The measured ionization potential of samarium (Sm) is 5.64 eV. What is the ionization potential of arsenic (As)? It is 9.79 eV. What is the ionization potential of vanadium (V)? It is 6.75 eV. The ionization potential of titanium (Ti) is 6.83 eV.